Calculations on ThCoH₆ (thorium cobalt hydride) [R3̄m] with r2SCAN yield a highest vibration at Γ, without the longitudinal shift of 1728 cm⁻¹, a lowest optical vibration of 111 cm⁻¹ and a frequency of H in step with its own copies of 1178 cm⁻¹.
With r2SCAN, we obtain for LiTa₃Au₂H₄ (lithium tantalum gold hydride) [P4/mmm] a highest vibration at Γ, without the longitudinal shift of 1368 cm⁻¹, a lowest optical vibration of 52 cm⁻¹ and a frequency of H in step with its own copies of 1236 cm⁻¹.
With r2SCAN+rVV10, we obtain for the Sr-Mg-Bi compound SrMg₂Bi₂ [P3̄m1] a highest vibration at Γ, without the longitudinal shift of 235 cm⁻¹, a scattering efficiency of the strongest Raman line above 50 cm⁻¹ of 1607.9 10⁻⁹ per cm and steradian, a scattering efficiency of all the Raman lines above 50 cm⁻¹, longitudinal ones aside of 4020.0 10⁻⁹ per cm and steradian and a share of the strongest Raman line in the spectrum's area of 40 %.
With r2SCAN, we obtain for YAgO2 [R-3m] a highest vibration at Γ, without the longitudinal shift of 609 cm⁻¹, a strongest Raman line between 120 and 400 cm⁻¹ of 372 cm⁻¹, a scattering efficiency of the strongest Raman line between 120 and 400 cm⁻¹ of 137.5 10⁻⁹ per cm and steradian, a scattering efficiency of all the Raman lines between 120 and 400 cm⁻¹, longitudinal ones aside of 137.5 10⁻⁹ per cm and steradian and a share of the strongest Raman line between 120 and 400 cm⁻¹ in the spectrum's area of 74 %.
Experiment gives NaCa2IO6 (P21/c) a highest zone-centre phonon of 717 cm⁻¹ (powder, Raman). Calculations on NaCa2IO6 [R-3] with r2SCAN yield a highest vibration at Γ, without the longitudinal shift of 731 cm⁻¹, a strongest Raman line between 700 and 1400 cm⁻¹ of 731 cm⁻¹, a scattering efficiency of the strongest Raman line between 700 and 1400 cm⁻¹ of 264.9 10⁻⁹ per cm and steradian, a scattering efficiency of all the Raman lines between 700 and 1400 cm⁻¹, longitudinal ones aside of 264.9 10⁻⁹ per cm and steradian and a share of the strongest Raman line between 700 and 1400 cm⁻¹ in the spectrum's area of 57 %.
Calculations on Pb2MgF6 [P-3m1] with r2SCAN+rVV10 yield a highest vibration at Γ, without the longitudinal shift of 473 cm⁻¹.
Calculations on CsGaF₃ (cesium gallium fluoride) [P3̄m1] with r2SCAN yield a highest vibration at Γ, without the longitudinal shift of 602 cm⁻¹, a scattering efficiency of the strongest Raman line between 120 and 400 cm⁻¹ of 34.0 10⁻⁹ per cm and steradian, a scattering efficiency of all the Raman lines between 120 and 400 cm⁻¹, longitudinal ones aside of 99.0 10⁻⁹ per cm and steradian and a share of the strongest Raman line between 120 and 400 cm⁻¹ in the spectrum's area of 21 %.
With r2SCAN, we obtain for SrIn₂O₄ (strontium indium oxide) [Fd3̄m] a highest vibration at Γ, without the longitudinal shift of 599 cm⁻¹, a frequency of the strongest infrared line of 338 cm⁻¹, a share of the strongest infrared line in the strength of all of 77 %, a strength of the strongest infrared line of 3139 km/mol per formula unit and a strength per volume of all the infrared lines of 38.40 km/mol per Å³.
Calculations on RbK(BrO₃)₂ [R3m] with r2SCAN yield a highest vibration at Γ, without the longitudinal shift of 812 cm⁻¹, a strongest Raman line between 700 and 1400 cm⁻¹ of 800 cm⁻¹, a scattering efficiency of the strongest Raman line between 700 and 1400 cm⁻¹ of 324.9 10⁻⁹ per cm and steradian, a scattering efficiency of all the Raman lines between 700 and 1400 cm⁻¹, longitudinal ones aside of 677.2 10⁻⁹ per cm and steradian and a share of the strongest Raman line between 700 and 1400 cm⁻¹ in the spectrum's area of 39 %.
Calculations on BaZnCl₄ (barium zinc chloride) [Pnna] with r2SCAN+rVV10 yield a highest vibration at Γ, without the longitudinal shift of 307 cm⁻¹, a strongest Raman line between 120 and 400 cm⁻¹ of 292 cm⁻¹, a scattering efficiency of the strongest Raman line between 120 and 400 cm⁻¹ of 53.2 10⁻⁹ per cm and steradian, a scattering efficiency of all the Raman lines between 120 and 400 cm⁻¹, longitudinal ones aside of 178.9 10⁻⁹ per cm and steradian and a share of the strongest Raman line between 120 and 400 cm⁻¹ in the spectrum's area of 24 %.
Calculations on alpha-BaZr(PO₄)₂ with r2SCAN yield a highest vibration at Γ, without the longitudinal shift of 1191 cm⁻¹, a strongest Raman line between 120 and 400 cm⁻¹ of 334 cm⁻¹, a scattering efficiency of the strongest Raman line between 120 and 400 cm⁻¹ of 55.5 10⁻⁹ per cm and steradian, a scattering efficiency of all the Raman lines between 120 and 400 cm⁻¹, longitudinal ones aside of 113.4 10⁻⁹ per cm and steradian and a share of the strongest Raman line between 120 and 400 cm⁻¹ in the spectrum's area of 20 %.
Calculations on Ta2MoH2 [C2/m] with r2SCAN yield a highest vibration at Γ, without the longitudinal shift of 1498 cm⁻¹, a lowest optical vibration of 120 cm⁻¹ and a frequency of H in step with its own copies of 1285 cm⁻¹.
Calculations on LaAgSeCl₂ [Cmcm] with r2SCAN+D4 yield a highest vibration at Γ, without the longitudinal shift of 244 cm⁻¹ and a share of the strongest Raman line in the spectrum's area of 26 %.
With r2SCAN, we obtain for YBi2O4Cl [P4/mmm] a highest vibration at Γ, without the longitudinal shift of 549 cm⁻¹, a frequency of the strongest Raman line of 125 cm⁻¹, a scattering efficiency of the strongest Raman line above 50 cm⁻¹ of 289.2 10⁻⁹ per cm and steradian, a scattering efficiency of all the Raman lines above 50 cm⁻¹, longitudinal ones aside of 761.6 10⁻⁹ per cm and steradian and a share of the strongest Raman line in the area of all above 50 cm⁻¹, longitudinal ones aside of 38 %.
With r2SCAN, we obtain for CsRb(N₃)₂ [P4/mcc] a highest vibration at Γ, without the longitudinal shift of 2102 cm⁻¹, a scattering efficiency of the strongest Raman line between 120 and 400 cm⁻¹ of 493.7 10⁻⁹ per cm and steradian, a scattering efficiency of all the Raman lines between 120 and 400 cm⁻¹, longitudinal ones aside of 937.0 10⁻⁹ per cm and steradian and a share of the strongest Raman line between 120 and 400 cm⁻¹ in the spectrum's area of 42 %.
With r2SCAN, we obtain for VSi₂ (vanadium silicide) [Fddd] a highest vibration at Γ, without the longitudinal shift of 481 cm⁻¹, a lowest optical vibration of 208 cm⁻¹ and a root-mean-square frequency of the vibrations of 314 cm⁻¹.
Calculations on NaNbWO6 [R3] with r2SCAN yield a highest vibration at Γ, without the longitudinal shift of 997 cm⁻¹, a strongest Raman line between 120 and 400 cm⁻¹ of 220 cm⁻¹, a scattering efficiency of the strongest Raman line between 120 and 400 cm⁻¹ of 2431.1 10⁻⁹ per cm and steradian, a scattering efficiency of all the Raman lines between 120 and 400 cm⁻¹, longitudinal ones aside of 7697.3 10⁻⁹ per cm and steradian and a share of the strongest Raman line between 120 and 400 cm⁻¹ in the spectrum's area of 18 %.
With r2SCAN, we obtain for Ti₃B₄C [R3̄m] a highest vibration at Γ, without the longitudinal shift of 898 cm⁻¹, a lowest optical vibration of 230 cm⁻¹ and a root-mean-square frequency of the vibrations of 539 cm⁻¹.
With r2SCAN+rVV10, we obtain for monoclinic Li₃InCl₆ a highest vibration at Γ, without the longitudinal shift of 343 cm⁻¹, a strongest Raman line between 120 and 400 cm⁻¹ of 276 cm⁻¹, a scattering efficiency of the strongest Raman line between 120 and 400 cm⁻¹ of 151.7 10⁻⁹ per cm and steradian, a scattering efficiency of all the Raman lines between 120 and 400 cm⁻¹, longitudinal ones aside of 313.1 10⁻⁹ per cm and steradian and a share of the strongest Raman line between 120 and 400 cm⁻¹ in the area of all above 50 cm⁻¹, longitudinal ones aside of 47 %.
With r2SCAN, we obtain for Li3IrAl2 [P-3m1] a highest vibration at Γ, without the longitudinal shift of 438 cm⁻¹, a lowest optical vibration of 141 cm⁻¹ and a root-mean-square frequency of the vibrations of 303 cm⁻¹.
With r2SCAN, we obtain for schiavinatoite (NbBO₄) a highest vibration at Γ, without the longitudinal shift of 986 cm⁻¹, a strongest Raman line between 700 and 1400 cm⁻¹ of 969 cm⁻¹, a scattering efficiency of the strongest Raman line between 700 and 1400 cm⁻¹ of 480.0 10⁻⁹ per cm and steradian, a scattering efficiency of all the Raman lines between 700 and 1400 cm⁻¹, longitudinal ones aside of 841.1 10⁻⁹ per cm and steradian and a share of the strongest Raman line between 700 and 1400 cm⁻¹ in the spectrum's area of 32 %.
With r2SCAN, we obtain for ScCo2Si2 [I4/mmm] a highest vibration at Γ, without the longitudinal shift of 491 cm⁻¹, a lowest optical vibration of 194 cm⁻¹ and a frequency of Sc in step with its own copies of 181 cm⁻¹.
Calculations on GdMn₂H₆ (gadolinium manganese hydride) [F4̄3m] with r2SCAN yield a highest vibration at Γ, without the longitudinal shift of 1741 cm⁻¹, a lowest optical vibration of 109 cm⁻¹ and a frequency of H in step with its own copies of 1149 cm⁻¹.